Simulation summary

Crystal, Symmetry, Case, Method, Remark, Result, experimental value
BiLaO3, Pnma, -, DFT-r2SCAN, -, La-site Vzz 6.69 ×10²¹ V/m²; electric field gradient asymmetry η at the lanthanum nucleus 0.76; La quadrupolar coupling constant CQ (absolute value) 33.3 MHz; highest La NQR frequency 6.70 MHz; Bi-site Vzz -29.1 ×10²¹ V/m²; electric field gradient asymmetry η at the bismuth nucleus 0.79, -
Mg5Sn4Bi, P4/mmm, -, DFT-r2SCAN, -, volume per atom 24.1 Å3/atom, -
YbYCl6, C2, -, r2SCAN+rVV10, -, magnetic moment per atom 0.00 μ_B/atom, -
TiHf2S6, C2/m, Vac(Hf), DFT-HSE06, -, ε(0/2-) − Ev 0.96 eV; Ec − ε(0/2-) 0.35 eV; ε(2-/4-) − Ev 1.31 eV; Ec − ε(2-/4-) 0.00 eV, -
1L-hafnium nitride iodide/1L-mercuric iodide, -, -, r2SCAN+rVV10 with HSE06 band edges, this method failed a lab check: barrier for holes, VBM of HgI2 relative to HfNI -1.246 eV, -
Ba6Te5Se, C2/m, -, DFT-HSE06, -, calculated band gap Eg 2.34 eV, -
RuTlO4Cl, C2/m, -, r2SCAN+rVV10, -, Ru–O nearest-neighbor distance 1.68 angstrom; Tl–O nearest-neighbor distance 2.37 angstrom; Tl–Cl nearest-neighbor distance 2.58 angstrom, -
Mo2VNb, F-43m, -, DFT-r2SCAN, -, intrinsic resistivity at 300 K 6.5 μΩ cm, -
MnRb2H5, P4/mmm, -, DFT-r2SCAN, -, magnetic moment per atom 0.00 μ_B/atom, -
Co5BaP3, Cmcm, -, DFT-r2SCAN, -, formation energy per atom -0.54 eV/atom, -
PuURa2O6, Fm-3m, -, r2SCAN+U, -, magnetic moment per atom 0.60 μ_B/atom, -
BiInK2I6, R3, -, DFT-PBEsol, -, K0 14 GPa, -
Ca2AgZn3, Fmmm, -, DFT-r2SCAN, -, PDOS(EF) of calcium 3d orbitals per eV per atom of Ca 0.51; PDOS(EF) of silver 4d orbitals per eV per atom of Ag 0.027; PDOS(EF) of zinc 3d orbitals per eV per atom of Zn 0.005, -
"β-Al1.25In0.25Ga0.5O3–β-Ga2O3 heterointerface, (−201) orientation, at the in-plane lattice constant of β-Ga2O3", -, -, a dielectric-dependent hybrid with spin–orbit coupling, this method failed a lab check: barrier for holes, VBM of β-Al1.25In0.25Ga0.5O3 relative to β-Ga2O3 -0.130 eV, -
3R-MoSe2, R3m, calculated at 300 K, r2SCAN+rVV10, -, force from third-order IFCs as % of that from second-order IFCs at classical thermal displacements 12; percent 4-phonon contribution to τ⁻¹ of heat-carrying phonons 2; 100 × κC/(κP + κC) 0.00, -
TlTaP2O8, C2/m, -, DFT-r2SCAN, -, effective mass of electrons along the crystallographic b axis 0.69 m_0; electron m* at 7° relative to the a axis 3.3 m_0; conduction-band effective mass at 7° from the normal to the (001) plane 8.1 m_0, -
TiAlN2, P4/mmm, -, DFT-r2SCAN, -, superconducting gap parameter Δ 0.34 meV; spread in the pairing gap Δ 370 %; London penetration depth λL 40 nm; coherence length 290 nm; phonon-enhanced Sommerfeld coefficient 3.6 mJ/(K² mol of formula units); D(EF) including both spins 0.25 per eV per atom, -
W2C, R-3m, -, PET-OMAD-S (machine-learned potential), without LO-TO splitting, highest phonon wavenumber at q = 0 (without LO–TO splitting) 727 cm-1, -
perovskite YbRbF3, -, -, DFT-r2SCAN, -, DOS at the Fermi level 0.66 per eV per atom, -
A15 PtTi3, -, -, DFT-r2SCAN, -, magnetic polarization J 0.088 T; spin polarization at the Fermi level 3 %, -
CaSiN2, I-42d, -, DFT-HSE06, -, calculated smallest direct gap 5.58 eV; calculated band gap in the presence of spin-orbit coupling 5.40 eV, "CaSiN2 (Pbca): optical gap = 4.5 eV (at an unstated temperature, by diffuse reflectance); CaSiN2 (orthorhombic, Pbca): optical gap = 4.16 eV (approximate value, diffuse reflection spectrum)"
wurtzite MgTe, -, Sc(Mg), DFT-HSE06, -, ε(+/0) − Ev 2.31 eV; Ec − ε(+/0) 1.07 eV, -
Y6Se2S3, R-3m, -, DFT-r2SCAN, -, avg. Bader charge (Y) 1.40 e; avg. Bader charge (Se) -1.59 e; avg. Bader charge (S) -1.74 e, -
AuNi2Sc3, P4/mmm, -, DFT-r2SCAN, -, ε′(633 nm) -1.1; ε″(633 nm) 6.4, -